DFT results

According to r2SCAN+rVV10, Ba3AlAs3 (Pnma) has an avg. Bader vol. (Ba) of 29.2 Å³, an avg. Bader vol. (Al) of 10.0 Å³ and an avg. Bader vol. (As) of 41.9 Å³.
According to r2SCAN meta-GGA, LiPdPtGa (I-4m2) has an energy width ΔE of the hyperbolic window of 0.00 eV and an average interband contribution to Im(ε) in the 800–2500 nm range of 24.
At the r2SCAN, without spin-orbit coupling, over all directions level, Ca23HgSb8(BO3)8 (P3) shows an effective mass of electrons of 0.31 mₑ.
At the r2SCAN meta-GGA level, V2Cr3Si3 (Ibam) shows a calculated E_g of 0.0 eV.
At the r2SCAN meta-GGA level, a (110) thin film of HfPd2In (about 10 Å thick, with aluminum in place of the outermost indium) shows an electron work function of 4.3 eV.
According to SevenNet-0 (machine-learned potential), Ti6SnGeN2 (Amm2) (1 + 1 superlattice) has a formation energy per atom of -1.1 eV atom⁻¹.
At the r2SCAN meta-GGA level, PbLu2F8 (C2/m) shows a Pb-site V_zz of 7.52 ×10²¹ V/m², a Pb-site field-gradient asymmetry parameter of 0.36, a Lu-site V_zz of 10.2 ×10²¹ V/m², a Lu-site field-gradient asymmetry parameter of 0.03, an abs(C_Q) for Lu of 858 MHz and a highest Lu NQR frequency of 184 MHz.
At the r2SCAN meta-GGA level, the (103) surface of Y3Au2Al (P4/mmm) (ending in Y3Au2Al over Y3Au2Al) shows a displacement of surface aluminum atoms away from the middle of the slab of -0.01 angstrom.
At the r2SCAN+rVV10 level, amorphous Si57Al38B5 oxide (remark: a learned potential made the glass) shows a mass density of 2.38 g cm⁻³.
At the r2SCAN meta-GGA level, CN (Pnnm) shows a mean atomic volume of 6 Å3/atom.
According to r2SCAN with HSE06 band edges, a F dopant on an O site in DyMoO4Cl (C2/m) (8j position, fractional coordinates 0.2, 0.31, 0.15, at the defect's most favourable allowed chemical potentials) has a formation energy at the VBM for charge state +1 of -1.10 eV and a formation energy at the VBM for charge state 0 of 1.58 eV.
At the r2SCAN+rVV10 with HSE06 band edges level, P42/nmc HfO2(100) on Cc Cu2SiS3(010) shows a valence-band edge of HfO2 above that of Cu2SiS3 of -3.19 eV and a conduction-band edge of HfO2 above that of Cu2SiS3 of 0.61 eV.
At the r2SCAN meta-GGA level, Y4ScAs5 (I4/m) shows a compression modulus of 83 GPa.
According to r2SCAN, from the Fermi surface, TiFeAs (P-62m) has an average plasma frequency ω_p of 1.71 eV.
At the r2SCAN meta-GGA level, Ga4CO4 (Cmc21) shows a b-axis hole effective mass of 5.3 mₑ, a c-axis hole mass m_h,c of 5.6 mₑ and a hole effective mass along a of 5.7 mₑ.
At the MEAM (force field) level, Fe5Al3 (Cmmm) shows a compression modulus of 133 GPa.
At the HSE06 hybrid DFT level, TiNbN (P3m1) shows a calculated E_g of 0.0 eV.
According to r2SCAN meta-GGA, non-crystalline Co6Fe74Si7Zr13 (remark: a learned potential made the glass; some cells are partly ordered) has a c_v (harmonic, 500 K) of 0.412 J/g·K and a c_v (harmonic, 600 K) of 0.416 J/g·K.
According to r2SCAN+rVV10 with dielectric-dependent hybrid r2SCAN band edges, I41/amd TiO2(112) on Pm-3m SrTiO3(100) (remark: this method missed its lab check) has a valence-band edge of TiO2 above that of SrTiO3 of -0.28 eV and a conduction-band edge of TiO2 above that of SrTiO3 of -0.13 eV. As measured, the interface of SrTiO3 with TiO2 (anatase) has a valence band offset of 0.2 eV (TiO2's edge is the higher).
According to r2SCAN+rVV10, C4H18CaCl2O8 (C2/c) has a conduction-band effective mass along the [10−1] axis of 0.58 mₑ, a m_e* at 18° from [101] of 0.86 mₑ and an electron effective mass along the b axis of 0.90 mₑ.
According to r2SCAN meta-GGA, Mg18Al11 (Cm) has a mean atomic volume of 20 Å3/atom.
At the r2SCAN+U+rVV10 level, KTl3V2Cl9 (C2/m) shows a formation energy per atom of -1.5 eV atom⁻¹.
At the r2SCAN meta-GGA level, Pb4SSe3 (R-3m) shows a formation energy per atom of -0.7 eV atom⁻¹.
At the r2SCAN+rVV10 level, Cu (100) (Fm-3m) on ZnTiO3 (10-14) (R-3), coincidence cell 2 (remark: this method failed a lab check: work of separation) shows a work of separation (WoS) of 1.26 J m⁻².
According to r2SCAN with HSE06 band edges, a Sr interstitial in SrCu2O2 (I41/amd) (remark: further charges may be stable) has an unpaired-spin count for q = +2 of 0.00, an unpaired-spin count for q = +1 of 1 and an unpaired-spin count for q = 0 of 0.00.
At the r2SCAN+rVV10 level, AuSn4 (001) (Ccce) on ZrSiO4 (100) (I41/amd) (remark: this method failed a lab check: work of separation) shows a work of separation (WoS) of 0.51 J m⁻².
According to r2SCAN meta-GGA, monoclinic Ba2BiTaO6 (-1% [001] uniaxial strain) has a min. optical phonon freq. at Γ (imag. as negative) of 48.55 cm-1, an orientationally averaged electronic relative permittivity ε_r,∞ of 5.130 and a static refractive index n(0) averaged over directions of 2.265.
At the WC level, Sc2InAlN4 (Pm) (remark: doubtful) shows a harmonic average of the effective mass of holes over crystal directions of 1.068 mₑ.
At the DFT (PBEsol) level, a neutral Ir-site vacancy (site 1 of 2) in NbWIr6 (P-6m2) (24-site supercell) shows an average DOS within approximately ±0.4 eV of the Fermi level of 0.496 states/eV per atom.
According to DFT (PBEsol), γ-trisilicon tetranitride (Fd-3m) (+1.6% [001] uniaxial strain) has a min. optical phonon freq. at Γ (imag. as negative) of 302.4 cm-1, a directionally averaged lattice thermal conductivity κ_L at room temperature of 107.8 W m⁻¹ K⁻¹, a basal-plane (⊥ c) lattice thermal conductivity at room temperature of 109.6 W m⁻¹ K⁻¹, a c-axis lattice thermal conductivity at room temperature of 104.2 W m⁻¹ K⁻¹ and an orientation-averaged phonon thermal conductivity at room temperature for isotopically pure material of 110.8 W m⁻¹ K⁻¹. When unstrained Si3N4 (P63/m) is measured, the thermal conductivity is 69 W/(m K) (in the basal plane, 300 K). When unstrained Si3N4 (phase not stated) is measured, the thermal conductivity is 20 W/(m K) (293 K). When unstrained Si3N4 (β, P63/m) is measured, the thermal conductivity is 180 W/(m K) (single crystal, along c, single grain within a sintered ceramic, thermoreflectance microscopy).
At the r2SCAN meta-GGA level, Mg5Ag4 (I4/mmm) shows an Ag-site V_zz of -2.64 ×10²¹ V/m² and an Ag-site field-gradient asymmetry parameter of 0.23.
At the r2SCAN meta-GGA level, Mg2InAl (Pmmm) shows an average partial charge on magnesium by Bader partitioning of 1.46 e, an average partial charge on indium by Bader partitioning of -1.49 e and an average partial charge on aluminum by Bader partitioning of -1.43 e.